DFT results

When K2ScAlO4 (I-4) is calculated with hybrid DFT (HSE06), the calculated bandgap energy is 5.5 eV.

When La3InO6 (Cmc21, #36) is calculated with GW (G₀W₀@r²SCAN), the calculated bandgap energy is 4.7 eV.

When Ca2NiPd4Ge3 (P-4m2, #115) is calculated with DFT (r2SCAN), the calculated bandgap energy is 0.0 eV.

In experiments on bulk Nb2Se3 (P21/m), the band gap is 0 eV (a metal, no gap). When a two-dimensional structure of Nb2Se3 (P3m1, #156) (3 monolayers) is calculated with optB88-vdW, the calculated bandgap energy is 0.0 eV.

We ran r²SCAN+D3(BJ)-ATM on KCuO (Cmcm) and found that its calculated bandgap energy is 1.3 eV.

When EuHfSi2O7 (C2, #5) is calculated with DFT (r2SCAN), the calculated bandgap energy is 0.8 eV.

We ran hybrid DFT (HSE06) on Mg3SnTe4 (I-42m, #121) and found that its calculated bandgap energy is 1.4 eV.

When K3TeO3F3 (R3, #146) is calculated with MS2, the calculated bandgap energy is 3.4 eV.

We ran hybrid DFT (HSE06) on Sr2Pt4Si3 (I-4m2) and found that its calculated bandgap energy is 0.0 eV.

When Cu2Al3 (P-3m1) (-0.8% biaxial strain in the (10-10) plane) is calculated with hybrid DFT (HSE06), the calculated bandgap energy is 0.0 eV.

When Co2PdGeSi2 (P4/mmm, #123) (at 3 gigapascals) is calculated with PBEsol+SOC, the calculated bandgap energy is 0.0 eV.

In experiments on LaVO4 (monoclinic monazite, P21/c), the band gap is 3.5 eV (powder). We ran GW (G₀W₀@r²SCAN) on tetragonal lanthanum vanadate (I41/amd, #141) and found that its calculated bandgap energy is 5.2 eV.

When Co2PtNb4Se12 (C2/m) is calculated with hybrid DFT (HSE06), the calculated bandgap energy is 0.0 eV.

We ran hybrid DFT (HSE06) on Ta2CoSi2 (P4/mbm) and found that its calculated bandgap energy is 0.0 eV.

When Ti2IrGe5 (C222, #21) is calculated with HISS+SOC, the calculated bandgap energy is 0.0 eV.

When Rb2In2As2O (C2/m, #12) is calculated with DD-r²SCANH with spin-orbit coupling, the calculated bandgap energy is 1.9 eV.

We ran hybrid DFT (HSE06) on LaIrI (P-3m1, #164) and found that its calculated bandgap energy is 0.0 eV.

When BiSbOS2 (Cmc21, #36) is calculated with evGW0@PBEsol, the calculated bandgap energy is 1.5 eV.

When the (110) surface of In2BiO5 (C2/c, #15) (film thickness 10.0 Å) is calculated with hybrid DFT (HSE06) (remark: doubtful: the cells may differ in a second way, such as a distortion that only some of them made, so their differences needn't come from the stated change), the calculated bandgap energy is 2.2 eV.

When La5Sc (Cmmm, #65) is calculated with DFT (r2SCAN), the calculated bandgap energy is 0.0 eV.

When Ag4Cd2Sn2SOTe6 (Cm, #8) is calculated with DFT (r2SCAN), the calculated bandgap energy is 0.0 eV.

We ran r²SCAN+D4 on rhombohedral BaBiO3 (R-3) (-3% uniaxial strain along [0001]) and found that its calculated bandgap energy is 0.6 eV.

Experiment gives Ga1.5Fe0.5O3 (alloy, C2/m) a band gap of 2.78 eV (film, doped, optical transmission). When FeGa3O6 (P-6m2) is calculated with hybrid DFT (HSE06), the calculated bandgap energy is 3.1 eV.

We ran hybrid DFT (HSE06) on CsAlP2Se3S4 (C2) and found that its calculated bandgap energy is 3.1 eV.

When PbEu2I6 (R-3m, #166) is calculated with r²SCAN+rVV10, the calculated bandgap energy is 0.5 eV.

When Ca2Pd5Au4 (Fmmm, #69) is calculated with hybrid DFT (HSE06), the calculated bandgap energy is 0.0 eV.

We ran hybrid DFT (HSE06) on TlTiF4 (C2/c, #15) and found that its calculated bandgap energy is 3.2 eV.

We ran hybrid DFT (HSE06) on YAuGeTe3 (P21/m) and found that its calculated bandgap energy is 0.9 eV.

We ran r²SCAN+rVV10 on CdBeTe2 (P-4m2, #115) and found that its calculated bandgap energy is 1.9 eV.

We ran DFT (r2SCAN) on Sr2Pd4AuSb3 (P-4m2, #115) and found that its calculated bandgap energy is 0.0 eV.

When Rb2TlCd2F7 (I4/mmm, #139) is calculated with hybrid DFT (HSE06), the calculated bandgap energy is 5.7 eV.

When In2Ga4O9 (P-3c1, #165) is calculated with r²SCAN+rVV10, the calculated bandgap energy is 2.7 eV.